## GaRu4Zr3 (P4/mmm, No. 123)
r2SCAN meta-GGA results
cell volume per atom: 16 Å3/atom

## AlGaLiO6Sb (Pna21, No. 33)
r2SCAN meta-GGA results
cell volume per atom: 10 Å3/atom

## CoV3 (Pm-3n, No. 223), (110) in-plane biaxial strain of -2%
r2SCAN meta-GGA results
cell volume per atom: 12 Å3/atom

## Sn5S6 (P-1)
r2SCAN meta-GGA results
cell volume per atom: 27 Å3/atom

## Au4YZn3 (R-3m, No. 166)
r2SCAN meta-GGA results
cell volume per atom: 18 Å3/atom

## CsIO4 (F-43m, No. 216)
DFT-LDA results
cell volume per atom: 22 Å3/atom
lab value: CsIO4 (Pnma): volume 21.20 Å³/atom (diffraction)

## Ga2InN4Y (I-4, No. 82)
optB88-vdW results
cell volume per atom: 14 Å3/atom

## C6H3F3 (C2/c, No. 15)
r2SCAN+D3(BJ) results
cell volume per atom: 11 Å3/atom
lab value: volume 11.65 Å³/atom (233 K, diffraction)

## AlHfIrRu (F-43m, No. 216)
PET-OMAD-S (machine-learned potential) results
cell volume per atom: 15 Å3/atom

## B5Ga2N6P (R3m, No. 160)
r2SCAN meta-GGA results
cell volume per atom: 8 Å3/atom

## Pt2S3Se5Ti2 (Pm, No. 6), uniaxial strain ∥ [001]: +2.25%
rVV10 results
cell volume per atom: 22 Å3/atom

## Ca3OSi (P63/mmc, No. 194)
r2SCAN+rVV10 results
cell volume per atom: 26 Å3/atom
lab value: Ca3OSi (Pnma): volume 20.98 Å³/atom (diffraction)

## Ag2CaGaGe (I4mm, No. 107)
LDA+U results
cell volume per atom: 19 Å3/atom

## Ba3O9W2Zn (C2, No. 5)
r2SCAN+U results
cell volume per atom: 14 Å3/atom

## τ-AlMn (P4/mmm, No. 123)
DFT-LDA results
cell volume per atom: 12 Å3/atom

## InMgSbSn (P4mm, No. 99), uniaxial strain ∥ [001]: -1.5%
PET-MAD-S 1.6 (machine-learned potential) results
cell volume per atom: 25 Å3/atom

## PtSn4 (Ccce, No. 68)
r2SCAN meta-GGA results
cell volume per atom: 24 Å3/atom
lab value: volume 23.39 Å³/atom (diffraction)

## MgO
r2SCAN meta-GGA results
cell volume per atom: 9 Å3/atom
lab value: volume 9.35 Å³/atom (300 K, diffraction)

## Au8In (C2/m, No. 12)
PET-MAD-S 1.6 (machine-learned potential) results
cell volume per atom: 18 Å3/atom

## LaNbO6Ti (P-31c, No. 163)
r2SCAN meta-GGA results
cell volume per atom: 14 Å3/atom

## Hf2O (Pnnm)
r2SCAN meta-GGA results
cell volume per atom: 15 Å3/atom

## Pb2S3 (P21/c, No. 14), under 2 GPa
DFT (PBEsol) results
cell volume per atom: 25 Å3/atom

## InIr2Mg2RhY3 (Amm2, No. 38)
r2SCAN meta-GGA results
cell volume per atom: 21 Å3/atom

## monoclinic Cu2GeS3 (Cc, No. 9)
HISS results
cell volume per atom: 18 Å3/atom

## Sb2SiZr6 (P-62m, No. 189)
r2SCAN+D3(BJ)+SOC results
cell volume per atom: 21 Å3/atom

## ordered Al0.5Ga0.5Co (Fm-3m, No. 225)
HSE06 hybrid DFT results
cell volume per atom: 11 Å3/atom

## γ-Ni2O4Si, under 10 GPa
rigid-ion Morse (force field) results
cell volume per atom: 9 Å3/atom
lab value: Ni2O4Si (Fd-3m) at ambient pressure: volume 9.30 Å³/atom (296 K, diffraction)

## Ir2MgTa (I4/mmm, No. 139)
r2SCAN meta-GGA results
cell volume per atom: 15 Å3/atom

## Cl6FrU (R-3m, No. 166)
r2SCAN+U results
cell volume per atom: 35 Å3/atom

## AgCu4 (P4/mmm)
MACE-MPA-0 (machine-learned potential) results
cell volume per atom: 13 Å3/atom

## C6Cs2LiN6Ru (Fm-3m, No. 225)
DFT (PBEsol) results
cell volume per atom: 19 Å3/atom

## Pb4SSnTe4 (R-3m, No. 166), (10-10) in-plane biaxial strain of +1%
r2SCAN+rVV10 results
cell volume per atom: 32 Å3/atom